delafossite CuFeO2 (R-3m): calculated and measured properties

### C12
| source | value | notes |
|---|---|---|
| measured | 110 GPa | 100 K, ultrasonic sound velocity |
| r²SCAN+U | 82.7 GPa | calculated |

### Lattice constant a
| source | value | notes |
|---|---|---|
| measured | 3.04 Å | delafossite |
| revPBE+D3 | 3.02 Å | calculated |
| r²SCAN+rVV10 | 3.015 Å | calculated |
| BEEF-vdW | 3.087 Å | calculated |
| vdW-DF2 | 3.134 Å | calculated |
| PBE+U | 3.091 Å | calculated |
| revPBE | 3.092 Å | calculated |
| BLYP | 3.111 Å | calculated |
| revTPSS | 3.014 Å | calculated |
| r²SCAN+D3 | 3.016 Å | calculated |
| PBE | 3.06 Å | calculated |
| LAK | 3.078 Å | calculated |
| r2SCAN | 3.018 Å | calculated |
| RPBE | 3.104 Å | calculated |
| r²SCAN+U | 3.04 Å | calculated |

### Net moment
| source | value | notes |
|---|---|---|
| measured | 1.25 μB | saturation moment per atom, delafossite, rhombohedral, powder, in a saturating field, 8 K, pulsed-field magnetization |
| PBE | 0 μB/atom | calculated |
| MS0 | 1.25 μB/atom | calculated |
| r2SCAN | 0 μB/atom | calculated |
| r²SCAN+SOC | 1.249 μB/atom | calculated |
| r²SCAN+U | 0 μB/atom | calculated |
| BEEF-vdW | 1.208 μB/atom | calculated |
| HSE06 | 1.25 μB/atom | calculated |
| r²SCAN+rVV10 | 0 μB/atom | calculated |
| SCAN | 1.249 μB/atom | calculated |
| PBE+U | 0 μB/atom | calculated |
| vdW-DF-C09 | 1.083 μB/atom | calculated |
| r²SCANh | 0 μB/atom | calculated |
| r²SCAN+U+rVV10 | 0 μB/atom | calculated |
| HISS | 1.25 μB/atom | calculated |

### Lattice constant c
| source | value | notes |
|---|---|---|
| measured | 17.1 Å | delafossite, X-ray diffraction |
| measured | 17.156 Å | single crystal |
| measured | 17.17 Å | 3-layer polytype, powder |
| vdW-DF2 | 17.43 Å | calculated |
| B3LYP | 17.2 Å | calculated |
| BLYP | 17.27 Å | calculated |
| PBE+U | 17.21 Å | calculated |
| revPBE+D3 | 17.25 Å | calculated |
| PBE | 17.18 Å | calculated |
| r²SCAN+D3 | 17.07 Å | calculated |
| RPBE | 17.32 Å | calculated |
| r²SCAN+D4 | 17.07 Å | calculated |
| r2SCAN | 17.19 Å | calculated |
| r²SCANh | 17.07 Å | calculated |
| BEEF-vdW | 17.29 Å | calculated |
| r²SCAN+U | 17.13 Å | calculated |
| revPBE | 17.28 Å | calculated |

### Volume
| source | value | notes |
|---|---|---|
| measured | 11.41 Å³/atom | diffraction |
| PBE+U | 11.87 Å³/atom | calculated |
| r²SCAN+D4 | 11.22 Å³/atom | calculated |
| r²SCAN+rVV10 | 11.2 Å³/atom | calculated |
| vdW-DF2 | 12.36 Å³/atom | calculated |
| r²SCAN+U+rVV10 | 11.35 Å³/atom | calculated |
| PBE | 11.6 Å³/atom | calculated |
| r²SCANh | 11.3 Å³/atom | calculated |
| r2SCAN | 11.32 Å³/atom | calculated |
| r²SCAN+D3 | 11.21 Å³/atom | calculated |
| BLYP | 12.06 Å³/atom | calculated |
| PET-OMat-S (machine-learned potential) | 11.76 Å³/atom | calculated |
| HSE06 | 11.44 Å³/atom | calculated |
| LAK | 11.8 Å³/atom | calculated |
| BEEF-vdW | 11.89 Å³/atom | calculated |

### Density
| source | value | notes |
|---|---|---|
| measured | 5.52 g/cm³ | delafossite, synthetic |
| measured | 5.503 g/cm³ | delafossite, calculated from lattice constants, X-ray cell |
| measured | 5.41 g/cm³ | delafossite, natural mineral |
| r²SCANh | 5.56 g/cm³ | calculated |
| HSE06 | 5.49 g/cm³ | calculated |
| r²SCAN+U+rVV10 | 5.54 g/cm³ | calculated |
| PBE+U | 5.3 g/cm³ | calculated |
| r²SCAN+U | 5.5 g/cm³ | calculated |
| r²SCAN+rVV10 | 5.61 g/cm³ | calculated |
| r2SCAN | 5.55 g/cm³ | calculated |
| PBE | 5.42 g/cm³ | calculated |

### Band gap
| source | value | notes |
|---|---|---|
| measured | 1.15 eV | optical |
| measured | 1.5 eV | p-type |
| measured | 1.47 eV | optical gap, at an unstated temperature |
| r2SCAN | 0.64 eV | calculated |
| PBE | 0.22 eV | calculated |
| HISS | 2.33 eV | calculated |
| G₀W₀@HSE06 | 1.76 eV | calculated |
| RPBE | 0.31 eV | calculated |
| r²SCANh | 1.57 eV | calculated |
| BLYP | 0.22 eV | calculated |
| PBE+U | 0.91 eV | calculated |
| HSE06 | 1.61 eV | calculated |
| r²SCAN+U | 0.93 eV | calculated |
| r²SCAN+D4 | 0.63 eV | calculated |
| revTPSS | 0.30 eV | calculated |
| r²SCAN+SOC | 0.25 eV | calculated |
| BEEF-vdW | 0.00 eV | calculated |

### Highest zone-center phonon (calculated without LO-TO splitting)
| source | value | notes |
|---|---|---|
| measured | 692 cm⁻¹ | delafossite 3R rhombohedral, single crystal, 300 K, polarized micro-Raman |
| measured | 692.3 cm⁻¹ | rhombohedral delafossite, single crystal, Raman spectroscopy |
| r²SCAN+rVV10 | 682 cm⁻¹ | calculated |
| PET-OMat, harmonic, on a structure that the potential relaxed and DFT didn't | 648 cm⁻¹ | calculated |
| PBE+U | 639 cm⁻¹ | calculated |
| LDA | 705 cm⁻¹ | calculated |
| r2SCAN | 675 cm⁻¹ | calculated |
| PBEsol | 679 cm⁻¹ | calculated |
| B3LYP | 672 cm⁻¹ | calculated |
| optB88-vdW | 664 cm⁻¹ | calculated |
| LAK | 662 cm⁻¹ | calculated |
| BEEF-vdW | 614 cm⁻¹ | calculated |
| HSE06 | 699.7 cm⁻¹ | calculated |
| PBE | 619 cm⁻¹ | calculated |
| vdW-DF3-opt2 | 672 cm⁻¹ | calculated |
| AM05 | 673 cm⁻¹ | calculated |

### Bulk modulus
| source | value | notes |
|---|---|---|
| measured | 148 GPa | powder, high-pressure X-ray diffraction |
| HSE06 | 160 GPa | calculated |
| r²SCAN+U+rVV10 | 163 GPa | calculated |
| r²SCAN+U | 159 GPa | calculated |
| r2SCAN | 160 GPa | calculated |

### Formation energy
| source | value | notes |
|---|---|---|
| measured | -127.3 kcal/mol, or -1.38 eV/atom | formation enthalpy, single crystal, 298 K |
| measured | -512.9 kJ/mol, or -1.329 eV/atom | formation enthalpy, 298 K |
| measured | -122.5 kcal/mol, or -1.328 eV/atom | formation enthalpy, 298 K |
| PBE+U | -1.246 eV/atom | calculated |
| r²SCAN+U | -1.264 eV/atom | calculated |
| vdW-DF2 | -1.213 eV/atom | calculated |
| HSE06 | -1.279 eV/atom | calculated |
| RPBE | -0.821 eV/atom | calculated |
| revPBE+D3 | -0.759 eV/atom | calculated |
| r²SCAN+D3 | -1.203 eV/atom | calculated |
| r²SCAN+U+rVV10 | -1.273 eV/atom | calculated |
| r²SCANh | -1.332 eV/atom | calculated |
| PBE | -0.903 eV/atom | calculated |
| revTPSS | -0.852 eV/atom | calculated |
| revPBE | -0.816 eV/atom | calculated |
| B3LYP | -1.353 eV/atom | calculated |
| r2SCAN | -1.216 eV/atom | calculated |